Simulation summary

bcc nickel | DFT (LDA) | density of electronic states g(E) within roughly 0.2 eV on either side of the Fermi level: 1.948 states/eV per atom | average band velocity magnitude at EF: 2.479 10⁵ m/s | spin polarization near the Fermi level: -42.49 % | largest local spin magnetic moment μ_spin: 0.450 μ_B | E − E_fcc: 106.4 meV per atom; vs observed: Ni (Fm-3m): ordered moment 0.6 μB (for Ni, reduced to saturation at 0 K)
aluminium orthophosphate (P2₁, No. 4) | DFT (r2SCAN) (remark: signs depend on the cell's orientation) | NLO coefficient d14: 0.15 pm/V | NLO coefficient d22: 0.14 pm/V | NLO coefficient d16: -0.10 pm/V | NLO coefficient d23: -0.09 pm/V
Ga4 V2 Y1 (I4/mmm, No. 139) | DFT (r2SCAN) | elastic tensor component C11: 203 GPa | elastic tensor component C12: 85.0 GPa | elastic tensor component C13: 39.6 GPa | elastic tensor component C33: 187 GPa | elastic tensor component C44: 61.5 GPa | elastic tensor component C66: 99.7 GPa
Al4 Ga1 Mo1 (P6₃22, No. 182) | DFT (r2SCAN) | heat of formation: -0.22 eV per atom
Ba2MgAu (R3m), (11-20) surface, 4.7 Å film | r2SCAN+SOC (remark: doubtful) | density of electronic states g(E) within roughly 0.2 eV on either side of the Fermi level: 0.853 states/eV per atom
platinum diarsenide (Pa3̄, No. 205) | r2SCANh | heat of formation: -0.64 eV per atom; vs observed: formation enthalpy -175.7 kJ/mol (powder, 298 K, torsion effusion decomposition pressures)
Ag1 Cu4 Ru2 (R3m, No. 160), +2.25% biaxial strain in the (0001) plane, other dimensions held | PET-OMAD-S (machine-learned potential) | E_strain: 17.76 meV per atom | mean in-plane normal stress in the tension-positive convention: 9.239 GPa
Al1 O6 Pb1 Sr1 Ta1 (F4̄3m, No. 216) | G0W0+BSE | lowest direct exciton binding energy: 0.612 eV | refractive index at λ = 589 nm from the Bethe–Salpeter equation: 2.425
Ba2Sr4PbSnO2 (Cmmm) | r2SCAN+rVV10 | crystallographic density Dx: 5.65 g/cm3 | signed distance to the hull of all other phases (positive above): 30 meV per atom | cohesive energy: 4.12 eV per atom | density of states at the Fermi energy: 0.02 per eV per atom
Sr2MnReO6 (P21/c) | DFT (r2SCAN) | magnetization: 0.34 T | spin polarisation at the Fermi level: 6 %; vs observed: saturation moment per atom 0.28 μB (double perovskite, 4.2 K, at 5 T)
Al1 Na1 O6 Ta1 Ti1 (R3, No. 146) | DFT (r2SCAN) (remark: doubtful: it includes the strain energy of another functional's geometry) | E_mix (ref. NaAl₂TaO₆ and NaTi₂TaO₆, both R3̄): 3.790 meV per atom
C₅H₁₂AlN (P2₁/c, No. 14) | r2SCAN+rVV10 | unsigned quadrupole coupling constant (QCC) of Al: 13.4 MHz | highest ν_NQR(Al): 3.61 MHz